DFT results

YAl₇N₈ (Cm, #8), Va_Al defect, site 4b at 0.35 0.25 0.18, in the growth that favours it most; r2SCAN with HSE06 band edges (remark: further charges may be stable); defect formation energy at mid-gap: 5.24 eV
Ru₂ZnSn (Fm3̄m, #225); r²SCAN; magnetic moment: 0.1 μ_B/atom
TiZn (Pmma); r²SCAN; maximum spin moment within an atomic sphere: 0.92 μ_B
Ca₄RhSn₈ (Pmm2, #25); r²SCAN; volume per atom: 27 Å³/atom
RaF2 (Fm-3m); r²SCAN; Froehlich coupling parameter of the electron polaron: 3.77; electron polaron binding energy E_p: 155 meV; electron polaron effective mass: 1.0 m₀; α_h: 11.6; mean LO phonon frequency ω_LO: 39 meV
Al₂SiSe (I4̄2d, #122); r²SCAN; κ_L along the highest-κ direction at 300 K (r2SCAN, BTE): 18.49 W/m·K
4H-SiC(0001) covered by NbNi₃; r²SCAN; interface energy E_int: 1.59 J/m2
Sr₂Rh₄NiBi₃ (P4̄m2, #115); GGA-PBEsol; electronic density of states near the Fermi level (within about 0.2 eV): 0.775 states/eV per atom; electron spin polarization in an energy window around E_F: -13.69 %; maximum site-projected spin moment: 0.397 μ_B
MgTa4Se8 (C2/m); r²SCAN; shortest Ta–Se distance: 2.53 Å; shortest Mg–Se distance: 2.66 Å
In₂SbAs (P4̄m2, #115); r2SCAN+rVV10; pressure derivative of the highest mode frequency: 6.3 cm-1/GPa; Grueneisen coefficient of the highest-lying vibrational mode: 1.63; min. Grüneisen γ (modes ≥ 50 cm-1): 1.1; bulk modulus B: 52 GPa
Y4SnSb2Se (P2/m); r2SCAN+rVV10; Drude plasma frequency: 2.07 eV; √⟨v_F²⟩: 5.71 ×10⁵ m/s; ρλ: 69.7 ×10⁻¹⁶ Ω m²; ω_p,min: 1.82 eV; maximum plasma frequency: 2.33 eV; electrical resistivity times electron mean free path (ρ·λ) for transport along the best axis: 60.9 ×10⁻¹⁶ Ω m²
monoclinic hafnium dioxide (P2₁/c, #14), Si_Hf–Al_Hf pair; HSE (remark: the host may rearrange around Al_Hf–Si_Hf(+2)); total spin moment for q = +2: 3 μ_B
K₃Pu₂Cl₈ (Cmmm, #65); r2SCAN+rVV10; theoretical energy gap for the semiconducting spin direction: 5.03 eV
Ta₅W₄Al (101) (P4/mmm, #123), 9.6 Å film; HSE12s; electron work function: 3.9 eV
Y3Ru2Au (P4/mmm), +1.5% uniaxial strain along [100]; r²SCAN; volume per atom: 21 Å³/atom
NiIr2Zn3 (Cmmm); r²SCAN; resistivity–mean free path product along the worst axis: 12.0 ×10⁻¹⁶ Ω m²
Cu4Te3S (Pmn21); r²SCAN; 3p orbital population per S atom (occupied states): 4.9; occupied S 3p band centre relative to E_F: -3.75 eV
luzonite-type InGa3P4 (P-43m), neutral P vacancy, P-rich; r²SCAN; formation energy before geometry optimization: 3.91 eV; ΔM_tot: 1 μ_B
chromium carbonyl (CrC₆O₆) (Pnma, #62); LDA; formation energy: -0.8 eV/atom
Cs2NaVClF5 (I4mm); r²SCAN; magnetic moment: 0.2 μ_B/atom
MgRh₂IrO₆ (R3, #146); HSE; size of the largest magnetic moment inside any iridium atomic sphere: 0.50 μ_B
PdPt₄Ag (P4/mmm, #123); r²SCAN; 4d orbital population per Pd atom (occupied states): 9.2; occupied Pd 4d band centre relative to E_F: -2.82 eV; 5d orbital population per Pt atom (occupied states): 9.0; occupied Pt 5d band centre relative to E_F: -3.09 eV; 4d orbital population per Ag atom (occupied states): 9.8; occupied Ag 4d band centre relative to E_F: -4.31 eV
CsCuI₂ (P4/nmm, #129); r²SCAN (remark: without LO-TO splitting); ω_max(Γ): 154 1/cm
cotunnite-type barium dihydride; PET-OMat (a learned potential that was trained on PBE), at its own relaxed structure and not DFT's; volume per atom: 19 Å³/atom; vs measured: volume = 18.54 Å³/atom (diffraction)